{"formula": "Pt5SiP", "sg": "P4/mmm, #123", "xc": "r²SCAN+rVV10", "atomic volume [Å3/atom]": 14.8}
{"formula": "Bi4P2Se3", "sg": "P-3m1, #164", "xc": "MACE-MPA-0+D3(BJ) (machine-learned potential)", "atomic volume [Å3/atom]": 26.7}
{"formula": "Li4P2S6", "sg": "P-3m1, #164", "xc": "r2SCAN", "atomic volume [Å3/atom]": 17.7, "experimental value": "Li4P2S6 (P321): volume 17.53 Å³/atom (298 K, diffraction)"}
{"formula": "Na3NdBi2S6", "sg": "C2/m", "xc": "r2SCAN", "atomic volume [Å3/atom]": 24.1}
{"formula": "Al2BiSb", "sg": "I-42d", "xc": "r²SCAN+rVV10", "atomic volume [Å3/atom]": 30.5}
{"formula": "RbLi2BrCl2", "sg": "Immm, #71", "case": "-0.8% strain applied along the [010] axis", "xc": "LDA", "atomic volume [Å3/atom]": 22.3}
{"formula": "Fe3Co2Rh2", "sg": "R-3m, #166", "xc": "r2SCAN", "atomic volume [Å3/atom]": 12.5}
{"formula": "Rh5PtAl6", "sg": "Cmmm", "xc": "r2SCAN", "atomic volume [Å3/atom]": 13.4}
{"formula": "Sc2Ga3", "sg": "Fdd2, #43", "xc": "r2SCAN", "atomic volume [Å3/atom]": 18.3}
{"formula": "ZrNiGa", "sg": "P-62m, #189", "xc": "PBEsol", "atomic volume [Å3/atom]": 15.3}
{"formula": "WNi7", "sg": "Fm-3m", "case": "+1.6% uniaxial strain along [111]", "xc": "PBEsol", "atomic volume [Å3/atom]": 11.1}
{"formula": "CsMg2Cu2As3", "sg": "Pmmm", "case": "at 0.5 GPa", "xc": "r2SCAN", "atomic volume [Å3/atom]": 23.1}
{"formula": "BaCo6As2", "sg": "P4/mmm, #123", "case": "ε_biax = +0.8% in the (001) plane", "xc": "PBEsol", "atomic volume [Å3/atom]": 14.9}
{"formula": "Cu6MgS6", "sg": "R-3m, #166", "xc": "r2SCAN", "atomic volume [Å3/atom]": 16.5}
{"formula": "In4NSbPAs", "sg": "Cm", "case": "+0.75% uniaxial strain along [010]", "xc": "HISS+SOC", "atomic volume [Å3/atom]": 24.8}
{"formula": "In2Ga2NSb3", "sg": "P3m1", "xc": "LDA", "atomic volume [Å3/atom]": 25.8}
{"formula": "SnO", "sg": "P213, #198", "xc": "WC", "atomic volume [Å3/atom]": 17.5, "experimental value": "SnO (P4/nmm): volume 18.13 Å³/atom (296 K, diffraction)"}
{"formula": "ScHfRuNi", "sg": "F-43m, #216", "xc": "SOGGA", "atomic volume [Å3/atom]": 15.7}
{"formula": "Sr2BiGaSe5", "sg": "Cmc21, #36", "xc": "r²SCAN+rVV10", "atomic volume [Å3/atom]": 27.2}
{"formula": "Pd3B2", "sg": "R-3c, #167", "xc": "PET-OMAD-S (machine-learned potential)", "atomic volume [Å3/atom]": 11.6}
{"formula": "Ag3Cl3F2", "sg": "Cm, #8", "xc": "r2SCAN", "atomic volume [Å3/atom]": 22.6}
{"formula": "Rb2Ag4S3", "sg": "C2/m, #12", "xc": "r2SCAN", "atomic volume [Å3/atom]": 24.3}
{"formula": "Na3Mn2BiO6", "sg": "C2/m, #12", "case": "external pressure of 5 GPa", "xc": "CHGNet 0.3.0 (machine-learned potential)", "atomic volume [Å3/atom]": 12.0}
{"formula": "Ta4CuPtAl4", "sg": "Amm2, #38", "xc": "PET-OMat-S (machine-learned potential)", "atomic volume [Å3/atom]": 16.0}